Computed values

[OFR2] BaFeNiP2O8 (R3): net spin moment = 0.46 μB per atom
[DFT (r2SCAN)] pyrochlore Lu₂V₂O₇: net spin moment = 0.18 μB per atom [measured: net moment = 0.176 μB/atom (at 5 K, by magnetisation measurements, on a polycrystal)]
[r²SCAN+U] Cu₂ZnMnIn₂O₆ (#6): net spin moment = 0.00 μB per atom
[r²SCAN+rVV10] TaNi₅ (#12): net spin moment = 0.00 μB per atom